Simulation summary

r2SCAN meta-GGA predicts that Ca3Au4In in R-3m has an interband ε2 (0.5 eV) of 77, an interband ε2 (0.75 eV) of 45, an interband ε2 (1 eV) of 39, an interband ε2 (1.25 eV) of 34, an interband ε2 (1.5 eV) of 28 and an interband ε2 (2 eV) of 13.
r2SCAN meta-GGA predicts that RhIn5 in Pmma has a volume of 23 Å³/atom.
r2SCAN meta-GGA gives Ba2Cu2ThS5 in C2/m a mean longitudinal polar phonon of 28 meV.
r²SCAN+rVV10 predicts that C16H26Cl2N4O4Pt in P-1 has a nearest neighbours (H–O) of 1.01 Å, a nearest neighbours (H–C) of 1.09 Å, a nearest neighbours (N–O) of 1.27 Å, a nearest neighbours (N–C) of 1.30 Å, a nearest neighbours (N–Pt) of 2.00 Å and a nearest neighbours (Pt–Cl) of 2.33 Å.
r2SCAN meta-GGA gives CaNi4As2 in P42/mnm a mean Bader charge (Ca) of 1.36 e, a mean Bader charge (Ni) of -0.02 e and a mean Bader charge (As) of -0.63 e.
SCAN predicts that RhPt2Zn in P4/mmm has a formation energy of -0.3 eV/atom.
r²SCAN with HSE06 band edges gives the point defect Al_C in o-MgB12C2 (under the most favorable growth conditions for the defect) a formation energy with Fermi level at valence band top (charge +3) of 1.71 eV, a formation energy with Fermi level at valence band top (charge +2) of 2.15 eV, a formation energy with Fermi level at valence band top (charge +1) of 2.94 eV and a formation energy with Fermi level at valence band top (charge -1) of 6.26 eV.
RPA gives hexagonal niobium diboride (r2SCAN-optimized structure) a formation energy of -0.7 eV/atom. When it is measured, the formation enthalpy is -60 kcal/mol (298 K).
r2SCAN meta-GGA predicts that Rb2BiPuO6 in Fm-3m has an energy above hull of 0.0 meV/atom, a cohesive energy of 4.47 eV/atom, a density of 7.30 g/cm³ and a formation energy with spin-orbit coupling of -2.072 eV/atom.
r²SCAN+rVV10 gives La5RhBi2 in Pnma a field gradient Vzz (Rh) of -7.12 ×10²¹ V/m², a field gradient's asymmetry (Rh) of 0.44, a field gradient Vzz (Bi) of -12.8 ×10²¹ V/m², a field gradient's asymmetry (Bi) of 0.28, a quadrupole coupling size (Bi) of 131 MHz and a highest NQR line (Bi) of 21.6 MHz.
r2SCAN meta-GGA gives La8RhIn3 in P6_3mc a volume of 32 Å³/atom.
r²SCAN+rVV10 gives C9H11NO3S in P21/m a density of 1.45 g/cm³.
HSE06+D3 gives GeSeS in P2_1/c a net magnetic moment of 0.0 μB/atom.
r2SCAN meta-GGA gives Pt8ZnAl2 in C2/m a permittivity at 633 nm (ε1) of -7.9 and a permittivity at 633 nm (ε2) of 25.
r²SCAN+U gives Pb2CrF7 in P21/c a highest phonon frequency of 582 cm-1, a highest longitudinal phonon frequency at gamma of 582 cm-1, a mean phonon frequency of 234 cm-1, a Debye temperature of the mean phonon frequency of 449 K, a widest phonon gap of 54 cm-1 and a zero point energy of 43.5 meV/atom.
rVV10 predicts that 1T-niobium ditelluride (+0.75% strain applied along the [11-20] axis) has a lowest optical phonon at the zone centre (negative if imaginary) of 103.3 cm⁻¹.
r²SCAN+rVV10 with HSE06 band edges predicts that the tetragonal GeO2(100)/Ag2SO4(111) interface has a valence offset (film less substrate) of -2.76 eV and a conduction offset (film less substrate) of -2.17 eV.
r²SCAN with HSE06 band edges gives O on P's site in Cd2SnSiP4 in I-4 (in the growth that favours it most) (remark: further charges may be stable) a formation energy with Fermi level in mid gap of 2.25 eV.
DFT (PBEsol) predicts that K2HfBrI5 in I4mm has a lowest optical phonon at the zone centre (negative if imaginary) of -30.11 cm⁻¹, a mean electronic relative permittivity of 4.382, a long-wavelength refractive index (mean over directions) of 2.093 and a birefringence (extraordinary less ordinary index) of -0.041.
r2SCAN meta-GGA gives Rb2K2Zn2SiGe in Cm (Cm order with 67% unlike pairs) a hole mass (harmonic mean over directions) of 1.158 m_e and an energy relative to the Amm2 order of 0.027 meV/atom.
r2SCAN meta-GGA gives Na3Sn2ClF6 in R-3c a field gradient Vzz (Sn) of -27.1 ×10²¹ V/m², a field gradient's asymmetry (Sn) of 0.00, a field gradient Vzz (Cl) of -1.08 ×10²¹ V/m², a field gradient's asymmetry (Cl) of 0.00, a quadrupole coupling size (Cl) of 2.13 MHz and a highest NQR line (Cl) of 1.06 MHz.
r²SCAN+rVV10 gives Y6Bi5Se in C2/m a nearest neighbours (Y–Se) of 3.03 Å and a nearest neighbours (Y–Bi) of 3.10 Å.
DFT (PBEsol) gives the point defect Ca_La in LaY2AlO6 in Pmn2_1 (1 of 4 replaced) a net spin moment of the cell of 1 μB and a largest spin moment on one atom of 0.254 μB.
r²SCAN with spin–orbit coupling gives LiTl2AgTe4 in I-4 a r2SCAN gap with the coupling of 0.20 eV.
WC predicts that CdMoF6 in R-3 ((0001) in-plane biaxial strain of -0.8%) has a largest spin moment on one atom of 1.544 μB, an energy relative to the unstrained cell of 0.141 meV/atom and a mean in-plane stress, positive in tension of -0.191 GPa.
r2SCAN meta-GGA predicts that Nb6AlSn in Pm-3 (remark: the magnetic order is undecided) has a net magnetic moment of 0.2 μB/atom.
DFT (PBEsol) predicts that Hf2NbV5S12 in P1 ((001) in-plane biaxial strain of +1.2%) has a lowest optical phonon at the zone centre (negative if imaginary) of 65.47 cm⁻¹.
r2SCAN meta-GGA gives Hf3Sn in Pm-3m (keeping the Ti3Sn lattice) a density of states within about 0.2 eV of the Fermi level of 0.828 states/eV per atom and a mean Fermi velocity of 3.918 10⁵ m/s.
HSE06 hybrid DFT gives Tl2CaCoF6 in R-3m a computed band gap of 4.2 eV.
PET-OMat-S (machine-learned potential) predicts that ordered In0.8Ga0.2As in I-4 (remark: without LO-TO splitting) has a highest zone-center phonon frequency of 225 cm-1. Experimentally, In0.8Ga0.2As (alloy, F-43m) has a highest zone-centre phonon of 250 cm⁻¹ (far-infrared reflectivity).
r²SCAN with spin–orbit coupling gives hole transport in β-magnesium silver antimonide (remark: The undoped crystal's own electrons and holes change the coefficient by 10 μV/K or more up to 10²¹ per cm³ at 300 K, up to 10²¹ at 600 K and up to 10²¹ at 900 K, and the second set's often at heavier doping and lower temperature too. Those values hang on the overlap, and on giving electrons and holes the same relaxation time. r2SCAN can close a real gap. HSE06 gives these bands no gap) a Seebeck coefficient at 300 K (doping 1e+18 per cm³) of 7 μV/K, a Seebeck coefficient at 300 K (doping 1e+19 per cm³) of 7 μV/K, a Seebeck coefficient at 300 K (doping 1e+20 per cm³) of 8 μV/K and a Seebeck coefficient at 300 K (doping 1e+21 per cm³) of 9 μV/K.
r²SCAN+U+rVV10 predicts that RbCrCl3 in C2/c has a rms displacement at 298 K (Cl, a) of 0.151 Å, a rms displacement at 298 K (Cl, b) of 0.155 Å and a rms displacement at 298 K (Cl, c) of 0.159 Å.